First-principles data

At the r²SCAN0 level, LuGaO3 (space group P63cm, no. 185) shows a magnetization M of 0.00 μB per atom.
According to r2SCAN meta-GGA, Ti2Pd3Pt3 (space group P63/mmc, no. 194) has an imaginary part of the dielectric constant due to interband transitions at 3 eV of 30 and an imaginary part of the dielectric constant due to interband transitions at 5 eV of 7.2.
According to r²SCAN+rVV10, CrPSe2S2 (space group C2/m) has a magnetization M of 0.00 μB per atom.
At the r2SCAN meta-GGA level, Sc6NiIr5 (space group Cmmm, no. 65) shows an average Bader volume of Sc of 9.6 Å³, an average Bader volume of Ni of 17.6 Å³ and an average Bader volume of Ir of 24.4 Å³.
According to r2SCAN meta-GGA, Ba6Sr3Pd (space group R-3m) has a plasma frequency ω_p of 1.26 eV, a Fermi-surface rms average of v_F of 1.96 ×10⁵ m/s, a λ × ρ_0 of 71.9 ×10⁻¹⁶ Ω m², a lowest Drude plasma frequency of 0.98 eV, a ħω_p (max) of 1.69 eV and a resistivity × MFP along the best axis of 44.4 ×10⁻¹⁶ Ω m².
According to r2SCAN meta-GGA, La2MgRuO6 (space group R-3, no. 148) has a largest phonon frequency in the Brillouin zone of 711 cm⁻¹, an average phonon frequency of 318 cm⁻¹, a Debye temperature Θ_D based on the mean phonon frequency ⟨ω⟩ of 610 K, a largest phonon DOS gap of 41 cm⁻¹, a zero-point energy of 59.1 meV atom⁻¹ and a c_v at 298 K of 0.401 J g⁻¹ K⁻¹.
According to r²SCAN+U, NiAu2ScO6 (space group C2/c) has a nickel site moment of 1.55 μ_B and a gold site moment of -0.08 μ_B.
According to r2SCAN meta-GGA, LaCo2In5 (space group Immm, no. 71) has an avg. spin mag. moment per Co (own + induced) of 1.16 μ_B.
At the r²SCAN+rVV10 level, Pb2SnS3 (space group Imm2, no. 44) shows a main component V_zz of the EFG tensor at Pb of -1.39 ×10²¹ V/m², a η_Q(Pb) of 0.26, a main component V_zz of the EFG tensor at Sn of -0.79 ×10²¹ V/m² and a η_Q(Sn) of 0.86.
At the r²SCAN+U+rVV10 shifted to the HSE06 gap level, TlMoOI4 (space group C2, no. 5) shows a refractive index extrapolated to infinite wavelength of 2.73, a high-frequency dielectric constant of 7.47, a real refractive index (589 nm) of 3.11, a static electronic birefringence of 0.249, a Δn(589 nm) of 0.453 and a direct absorption onset at α = 1 μm⁻¹ of 1.30 eV.
According to r2SCAN meta-GGA, YMgCuIn (space group F-43m, no. 216) has an average Bader volume of Y of 16.7 Å³, an average Bader volume of Mg of 6.9 Å³, an average Bader volume of Cu of 25.6 Å³ and an average Bader volume of In of 35.1 Å³.
At the r2SCAN meta-GGA level, Ba2Sr3Nb10O30 (space group P1, no. 1) shows an energy above the convex hull of 32 meV atom⁻¹, a cohesive energy of 6.63 eV per atom and a calculated density of 5.14 g/cc.
At the r2SCAN meta-GGA level, CeOsSi3 (space group I4mm, no. 107) shows a Si 3p orbital occupancy per atom of 2.6 and an occupied Si 3p band center relative to the Fermi level of -3.77 eV.
At the r²SCAN+rVV10 level, Cu(001) deposited on HfO2(210) (polar orthorhombic hafnia type) shows an equilibrium interface separation d_eq of 1.80 Å.
According to DFT-LDA, NbRu2 (space group P-6m2, no. 187) has a calculated band gap of 0.00 eV.
According to r2SCAN meta-GGA, Fe3Pd5(221) (space group Cmmm, no. 65) has a surface energy σ of 1.63 J/m2.
At the r2SCAN meta-GGA level, BaPtSi2 (space group Pmmn, no. 59) shows a stiffness coefficient c11 of 156 GPa, a stiffness coefficient c12 of 87.3 GPa, a stiffness coefficient c13 of 24.8 GPa, a stiffness coefficient c22 of 120 GPa, a stiffness coefficient c23 of 38.6 GPa and a stiffness coefficient c33 of 111 GPa.
According to r2SCAN meta-GGA, wurtzite beryllium telluride has a high-frequency dielectric constant of 6.83, a min. optical phonon freq. (Γ point) of 70 cm⁻¹ and a highest phonon frequency at Γ with the non-analytical term correction of 501 cm⁻¹. When BeTe (F-43m) is measured, the electronic permittivity is 6.9.
According to r²SCAN+rVV10, Bi3SbTe2 (space group C2/c) has a Sb 5p orbital occupancy per atom of 3.4, an occupied Sb 5p band center relative to the Fermi level of -2.94 eV, a Te 5s orbital occupancy per atom of 1.9, an occupied Te 5s band center relative to the Fermi level of -11.67 eV, a Te 5p orbital occupancy per atom of 4.2 and an occupied Te 5p band center relative to the Fermi level of -3.33 eV.
At the r²SCAN with HSE06 band edges level, NiSi2/Ge(100) shows a Schottky barrier height for electrons of 0.59 eV and a Schottky barrier height for holes of 0.07 eV.
According to r²SCAN+rVV10, a film of NiSb2(110) [Pnnm] on InGaN2(010) [Pmc21] [wurtzite (10-10)] has a smallest cross-interface atomic separation of 2.01 Å and an interfacial dipole of 0.397 eV.
At the r2SCAN meta-GGA level, the 119Sn Mössbauer spectrum of V12PdSn3 (space group Pmmm, no. 47) shows a site-averaged isomer shift δ_IS (CaSnO3 or SnO2 reference) of 1.46 mm/s.
At the r2SCAN meta-GGA level, BaZr(BO3)2 (barium zirconium borate) (space group R-3c, no. 167) (temp. 300 K) shows a cubic anharmonic force as a percentage of the harmonic force at classical thermal displacements of 14, a percent 4-phonon contribution to τ⁻¹ of heat-carrying phonons of 27 and a percentage of κ_lat carried by phonon coherences of 22.
At the r2SCAN meta-GGA level, AuGeP (space group C2) shows a mean vibrational wavenumber of the Au sublattice of 108 cm⁻¹, a mean vibrational wavenumber of the Ge sublattice of 195 cm⁻¹ and a mean vibrational wavenumber of the P sublattice of 328 cm⁻¹.
At the vdW-DF level, NiSe6IBr (space group P1) shows a V/N of 29.9 Å³ per atom.
At the r²SCAN+rVV10 level, Gd2(C3H2O6)3·6H2O (space group R32) shows a saturation magnetization of 0.30 T.
According to r²SCAN+U, CsCr(SO4)2 (space group P-3) has a m_e* in the ab plane of 44 m0.
According to r²SCAN+rVV10, R-3c AlF3(11-20) on monolayer WSe2 (remark: this method missed its lab check) has a film's out-of-plane static permittivity of 4.78.
At the DFT (PBEsol) level, Co2AgAl (space group P3m1, no. 156) shows a density of states within about 0.2 eV of the Fermi energy of 0.805 states/eV per atom, an average electron speed at the Fermi level of 2.904 10⁵ m/s, a spin polarization near E_F of -48.19 %, a Voigt–Reuss–Hill shear modulus of 56.86 GPa, a VRH Young's modulus of 151.8 GPa and a stiffness matrix element C11 of 230.0 GPa.
According to r2SCAN meta-GGA, arsenopyrite-type FeAsTe has a formation energy from the elements of -0.12 eV per atom.
At the r²SCAN + SOC level, ZnInAlTeSe3 (space group P1, no. 1) shows an intrinsic S at T = 900 K (DOS scattering model) of -894 μV K⁻¹.
At the r²SCAN with HSE06 band edges level, Y(Nb) in tetragonal yttrium orthoniobate (remark: further charges may be stable) shows a number of unpaired spins in charge state +1 of 1, a number of unpaired spins in charge state -1 of 1 and a number of unpaired spins in charge state -2 of 0.00.